First-principles data

Crystal & Symmetry & observed & Method & Remark & Result \\
\hline
K₂Cu₂NpTe₄ & C2/m & - & DFT-HSE06 & - & calculated least direct gap 0.76 eV \\
SrLa3Ti4O12 & P1 & - & DFT-HSE06 & - & calculated least direct gap 1.72 eV \\
C16H12FNO3 & P-1 & - & DFT-HSE06 & - & calculated least direct gap 3.51 eV; calculated band gap with spin-orbit coupling 3.42 eV \\
Zn2OS & P21 & - & r2SCAN+rVV10 & - & calculated least direct gap 1.04 eV \\
Nb2RuPtSn2 & I-42d & - & DFT-HSE06 & - & calculated least direct gap 1.23 eV; calculated band gap with spin-orbit coupling 1.12 eV; calculated least direct gap with spin-orbit coupling 1.21 eV \\
CaUZr₂₂O₂₄N₁₆ & Pmm2 & - & r2SCANh & - & calculated least direct gap 3.00 eV; calculated band gap with spin-orbit coupling 2.74 eV; density 5.22 g/cm³; energy above competing phases 15 meV/atom \\
Ag₂HgF₈ & P4/mcc & - & DFT-HSE06 & - & calculated least direct gap 3.00 eV; calculated band gap with spin-orbit coupling 2.84 eV; calculated least direct gap with spin-orbit coupling 2.84 eV \\
Tl₂CeUO₆ & Fm-3m & - & DFT-HSE06 & - & calculated least direct gap 2.73 eV; calculated band gap with spin-orbit coupling 2.46 eV; calculated least direct gap with spin-orbit coupling 2.46 eV \\
Ag3AsO4 & P-43n & band gap = 1.55 eV (powder, diffuse reflectance), band gap = 1.6 eV (powder) & DFT-HSE06 & - & calculated least direct gap 1.38 eV; calculated band gap with spin-orbit coupling 1.23 eV; calculated least direct gap with spin-orbit coupling 1.34 eV \\
XeF₂ & I4/mmm & - & DFT-HSE06 & - & calculated least direct gap 4.33 eV \\
HgTeS₃ & R3c & - & DFT-HSE06 & - & calculated least direct gap 2.30 eV; calculated band gap with spin-orbit coupling 2.25 eV \\
NaLi₂AsO₄ & Pmn2₁ & - & DFT-HSE06 & - & calculated least direct gap 6.30 eV; calculated band gap with spin-orbit coupling 6.15 eV \\
Na3Pm3HfS8 & R-3m & - & DFT-HSE06 & 4f levels left out & calculated least direct gap 2.73 eV; calculated band gap with spin-orbit coupling 2.67 eV; calculated least direct gap with spin-orbit coupling 2.67 eV \\
Cs5IBr4 & Immm & - & DFT-HSE06 & - & calculated least direct gap 5.04 eV; calculated band gap with spin-orbit coupling 4.77 eV; calculated least direct gap with spin-orbit coupling 4.77 eV \\
CdH2SBr2 & Cmc21 & - & DFT-HSE06 & - & calculated least direct gap 4.16 eV; calculated band gap with spin-orbit coupling 3.88 eV \\
C6H12N2O4 & P21 & - & DFT-HSE06 & - & calculated least direct gap 6.21 eV; calculated band gap with spin-orbit coupling 6.21 eV \\
LuAlO3 & P63/mmc & - & DFT-HSE06 & - & calculated least direct gap 5.68 eV; calculated band gap with spin-orbit coupling 5.23 eV \\
Na₅AmO₆ & C2/m & - & DFT-HSE06 & - & calculated least direct gap 3.76 eV; calculated band gap with spin-orbit coupling 3.16 eV; calculated least direct gap with spin-orbit coupling 3.21 eV \\
Li₂HgGeO₄ & I-42m & - & DFT-r2SCAN & - & calculated least direct gap 2.03 eV; calculated band gap with spin-orbit coupling 1.49 eV \\
Ba₂Sc₂O₄(CO₃) & P-3m1 & - & DFT-HSE06 & - & calculated least direct gap 4.44 eV \\
InNbB₂O₆ & Pmn2₁ & - & GW (G₀W₀@r2SCAN) & - & calculated least direct gap 4.46 eV; quasiparticle weight at valence top 0.79; quasiparticle weight at conduction bottom 0.80; calculated band gap with spin-orbit coupling 4.45 eV; calculated least direct gap with spin-orbit coupling 4.45 eV \\
Sr₂SnS₄ & P2₁/m & - & DFT-HSE06 & - & calculated least direct gap 3.14 eV; calculated band gap with spin-orbit coupling 3.14 eV; calculated least direct gap with spin-orbit coupling 3.14 eV \\
NaO₃ & Imm2 & - & DFT-HSE06 & - & calculated least direct gap 3.46 eV \\
CoMn₅(PO₄)₆ & P1 & - & DFT-HSE06 & - & calculated least direct gap 2.07 eV \\
K2OsBr2Cl4 & C2/m & - & r2SCAN+rVV10 & - & calculated least direct gap 0.41 eV; calculated band gap with spin-orbit coupling 0.39 eV \\
thortveitite (Sc₂Si₂O₇) & - & - & DFT-HSE06 & - & calculated least direct gap 6.58 eV; calculated band gap with spin-orbit coupling 6.39 eV \\
MoBr₃ & Pmmn & - & HSE06+D3 & - & calculated least direct gap 2.72 eV \\
Ca₂SeBr₂ & P-3m1 & - & DFT-HSE06 & - & calculated least direct gap 4.94 eV \\
C₆H₈ClNO₃ & P2₁/c & - & DFT-HSE06 & - & calculated least direct gap 4.20 eV; calculated band gap with spin-orbit coupling 4.16 eV \\
Rb₃Th₂NpN₆ & C2/m & - & DFT-HSE06 & - & calculated least direct gap 2.12 eV; calculated band gap with spin-orbit coupling 1.82 eV; calculated least direct gap with spin-orbit coupling 1.82 eV \\
Bi₂MnPdO₆ & R3 & - & DFT-HSE06 & - & calculated least direct gap 1.31 eV; calculated band gap with spin-orbit coupling 1.20 eV \\
Sr₃Cu₂O₄I₂ & I4/mmm & - & DFT-HSE06 & - & calculated least direct gap 2.08 eV \\